With r2SCAN, we obtain for Cs2Ge2O3 in No. 199 an energy of formation of -1.56 eV per atom.
Calculations on B2 YZn with r2SCAN yield a width of the hyperbolic range of photon energy of 0.00 eV, a least plasma energy over polarisations of 4.45 eV, a plasmonic quality −ε1/ε2 at 633 nm of 0.00 and a reflectance at 633 nm of 50 %.
With PBEsol, we obtain for CsFe2As2 in No. 139 an energy of formation of -0.30 eV per atom.
With r2SCAN+rVV10, we obtain for BiCdO2Cl in No. 107 a density of 7.31 g/cm³, an energy above competing phases of 70 meV/atom and a cohesive energy of 3.51 eV/atom.
Calculations on rock-salt cadmium(II) telluride with PBE yield a volume of 29.1 Å³ per atom. Experimentally, CdTe (F-43m) has a volume of 34.01 Å³/atom (diffraction).
With PBEsol, we obtain for Sc2Fe in I4/mcm a density of 4.532 g/cm³, a mean distance to the nearest neighbour of 2.668 Å, a lattice constant a of 6.170 Å, a lattice constant c of 5.612 Å and a mean distance from the Sc site to its 4 nearest neighbours of 2.668 Å.
With r2SCAN+U, we obtain for bavsiite (BaVSi2O7) a net moment of 0.00 μB per atom.
Calculations on post-perovskite CaPtO3 (temperature: 300) with r2SCAN yield a share of the heat-carrying phonons' scattering that is by four-phonon collisions at 300 K by the Boltzmann equation in r2SCAN of 5 % and a free path beyond which half of the heat is carried at 300 K by the Boltzmann equation in r2SCAN of 47.6 nm.